| Crystal | Space group | System | Theory | Remark | Result | lab value |
|---|---|---|---|---|---|---|
| Pd$_3$Sn(110) [Pm$\bar{3}$m]/BAs(110) [F$\bar{4}$3m] interface | - | - | r²SCAN+rVV10 | this method failed a lab check: work of separation | work of separation W$_{sep}$ 2.31 J/m² | - |
| Mn2CoGe | F-43m | -1.5% uniaxial strain along [001] | r2SCAN | - | magnetic moment 2.23 μB per atom | unstrained Mn2CoGe (F-43m): saturation moment per atom 0.7475 μB (polycrystal, 5 K, SQUID) |
| MnCuAu$_2$ | No. 139 | - | r2SCAN | - | g(E$_F$) 0.31 per eV per atom | - |
| TlBiMnBr6 | P-31c | - | r²SCAN+U+rVV10 | - | principal component of the electric field gradient at the manganese site -0.32 ×10²¹ V/m²; (V$_{xx}$ − V$_{yy}$)/V$_{zz}$ at the Mn site 0.00; Mn NQCC (absolute value) 2.56 MHz; highest pure quadrupole resonance frequency of manganese 0.769 MHz; principal component of the electric field gradient at the bromine site -18.6 ×10²¹ V/m²; (V$_{xx}$ − V$_{yy}$)/V$_{zz}$ at the Br site 0.77 | - |